Calculated properties

| Compound | Symmetry | Case | Theory | Remark | Result | experimental value |
|---|---|---|---|---|---|---|
| CuPdO2 | Pmna | - | r2SCAN+U | - | shear modulus 41 GPa; modulus of elasticity 115 GPa | - |
| HfNb2B4 | Immm | neutral B vacancy (3-fold site), 35-atom cell | DFT (r2SCAN) | - | average nearest-neighbor outward relaxation at the defect site 0.100 angstrom; maximum host-atom displacement 0.103 angstrom | - |
| Ag2NdTlS3 | Pnma, no. 62 | - | DFT (r2SCAN) | - | main component V_zz of the EFG tensor at Tl -4.04 ×10²¹ V/m²; η of the EFG at Tl 0.27 | - |
| CuCoZr | Cmcm, no. 63 | - | DFT (r2SCAN) | - | density of states at the Fermi level 0.73 per eV per atom | - |
| Al2Ni2VTa | P-4m2, no. 115 | - | DFT-LDA | without LO-TO splitting | highest phonon wavenumber at q = 0 (without LO–TO splitting) 376 cm⁻¹ | - |
| weberite Sr2Sb2O7 | - | - | DD-RSH-CAM | - | computed energy gap 5.14 eV | band gap = 3.86 eV |
| Ga4ZnIr3Sr2 | P-4m2, no. 115 | - | DFT (r2SCAN) | - | unscreened Drude plasma frequency ħω_p 4.16 eV; lowest principal unscreened plasma frequency 3.22 eV; energy of the lowest-lying plasmon 13.60 eV; localized surface plasmon resonance quality factor −ε_1/ε_2 at 633 nm 0.33; total solar absorptance of an opaque surface 36 %; daylight transmittance of a 10 nm film 27 % | - |
| Ni2USi2 | P4/nmm, no. 129 | - | DFT (PBEsol) | - | elastic constant C12 101.9 GPa; elastic constant C13 149.5 GPa; elastic constant C33 232.3 GPa; elastic constant C44 87.78 GPa; Poisson's ratio (Hill) 0.327; aggregate compressional wave velocity V_P 5.317 km/s | - |
| InGe2Te3 | Immm, no. 71 | +3% biaxial strain in the (001) plane | HISS+SOC | - | computed energy gap 0.00 eV | - |
| InZr2Sc3 | Pmc21, no. 26 | - | DFT (r2SCAN) | - | density of states at the Fermi level 0.68 per eV per atom | - |
| Sc2Hf3Fe2 | C2/m | - | DFT (r2SCAN) | - | antiferromagnetic ordering temperature 306 K; mean-field critical temperature 427 K; magnon bandwidth 227 meV | - |
| LiRaPo2 | P4/nmm | - | r2SCAN+rVV10 | - | NN Li–Po separation 2.93 angstrom; first-neighbor distance r(Po–Po) 3.47 angstrom; NN Ra–Po separation 3.65 angstrom | - |
| LiPtBr4 | P21/c | - | r2SCAN+rVV10 | - | hull distance 49 meV atom⁻¹; cohesive energy (E_coh) 3.04 eV atom⁻¹; density 5.79 g/cm³; ΔH_f (incl. SOC) -0.758 eV atom⁻¹ | - |
| PdK2C2 | P-3m1, no. 164 | - | DFT (r2SCAN) | - | electron effective mass m_n* (density of states) 1.0 m_e; N_c at 300 K 2.6e+19 per cm³; gap to the next-higher conduction band 1.21 eV; effective mass of holes 0.81 m_e; hole density-of-states effective mass 9.8 m_e; N_V (300 K) 7.7e+20 per cm³ | - |
| Cu5Ag2Al | C2/m, no. 12 | - | DFT (PBEsol) | - | cell volume per atom 13.1 Å3/atom | - |
| Ti3ZrN | Pm-3m, no. 221 | - | DFT (r2SCAN) | - | average net Bader charge per Zr atom -0.08 e; average net Bader charge per Ti atom 0.71 e; average net Bader charge per N atom -2.03 e | - |
| Al4Fe5Si | P4/mmm, no. 123 | Si_Al⁰ defect (8-fold site), 40-atom cell, from the pure elements | DFT (PBEsol) | doubtful | formation energy -0.89 eV | - |
| Rb3SiF7 | P4/mbm, no. 127 | p-type transport | r2SCAN + SOC | The holes are so heavy that they may hop rather than move in bands, which the calculation assumes | largest ratio of power factor to scattering time at 300 K 24 ×10¹⁰ W/(m K² s); largest ratio of power factor to scattering time at 600 K 25 ×10¹⁰ W/(m K² s); largest ratio of power factor to scattering time at 900 K 22 ×10¹⁰ W/(m K² s) | - |
| Ca2SbSe | C2/m | - | r2SCAN+rVV10 | - | density of states at the Fermi level 0.29 per eV per atom | - |
| Sn3Pd4Ba2 | Cmce, no. 64 | - | DFT (r2SCAN) | - | imaginary part of the interband dielectric function at 3 eV 9.1; imaginary part of the interband dielectric function at 5 eV 6.7 | - |
| Y3Mg2Pd4 | C2/m | - | DFT (r2SCAN) | - | resistivity–mean free path product along the worst axis 34.1 ×10⁻¹⁶ Ω m² | - |
| Ag2V3SbS6 | P31m, no. 157 | Cl_S defect (3-fold site), 1 in 18 | hybrid DFT (HSE06) | - | substitutional energy -0.16 eV | - |
| RhCo3Te8 | C2/m, no. 12 | - | r2SCAN+rVV10 | - | cell volume per atom 22.9 Å3/atom | - |
| BiAgCaSr | F-43m, no. 216 | Bi_Sr⁰ defect, 32-atom cell | ωB97X | doubtful: the k-mesh, or the interpolation on it, may be too coarse | computed max. energy gap near E_F 3.526 eV; computed HOMO-LUMO energy gap ΔE_HL 3.526 eV; total spin moment per cell 3 Bohr magnetons; largest local magnetic moment (spin contribution) 0.162 Bohr magnetons | - |
| NaNi4O5 | R-3m | - | DFT (r2SCAN) | - | cell volume per atom 9.3 Å3/atom | - |
| NbTa2C3(103) surface | Immm, no. 71 | top layer NbTa2C3, then NbTa2C3 | DFT (r2SCAN) | - | scalar surface stress ½ Tr f (positive if tensile) 4.6 N/m | - |
| KNiIO6 | P312 | at 600 K | DFT (r2SCAN) | - | frequency ω at which the normalized cumulative κ_L of 100 nm grains reaches 50% 92 cm⁻¹; frequency ω at which the normalized cumulative κ_L of 100 nm grains reaches 90% 321 cm⁻¹ | - |
| V2Ni3O8 | Cmce, no. 64 | Pt_V defect, 1 in 4 | hybrid DFT (HSE06) | - | computed max. energy gap near E_F 1.558 eV; computed HOMO-LUMO energy gap ΔE_HL 1.558 eV; total spin moment per cell 11 Bohr magnetons; largest local magnetic moment (spin contribution) 1.679 Bohr magnetons | undoped V2Ni3O8 (Kagome staircase, Cmce): band gap = 2.29 eV (single crystal, 300 K, optical absorption) |
| B2AsSb | R3m | +3% uniaxial strain along [1-100] | DFT (PBEsol) | - | cell volume per atom 16.1 Å3/atom | - |
| a-(Ga2O3)0.301(SnO2)0.496(In2O3)0.203 | - | - | r2SCAN+rVV10 | a learned potential made the glass | constant-volume specific heat (harmonic approximation, 100 K) 0.172 J g⁻¹ K⁻¹; constant-volume specific heat (harmonic approximation, 150 K) 0.255 J g⁻¹ K⁻¹; constant-volume specific heat (harmonic approximation, 200 K) 0.320 J g⁻¹ K⁻¹; constant-volume specific heat (harmonic approximation, 250 K) 0.368 J g⁻¹ K⁻¹; constant-volume specific heat (harmonic approximation, 300 K) 0.404 J g⁻¹ K⁻¹; constant-volume specific heat (harmonic approximation, 400 K) 0.450 J g⁻¹ K⁻¹ | - |
| ordered GaSe0.5S0.5 | R3m, no. 160 | +1% uniaxial strain along [1-100], other dimensions held | r2SCAN+D3(BJ) | - | lowest zone-centre optic mode frequency (negative when imaginary) 19.94 cm⁻¹ | - |
| Hf2Te | C2/m, no. 12 | - | r2SCAN+rVV10 | - | cell volume per atom 23.7 Å3/atom | - |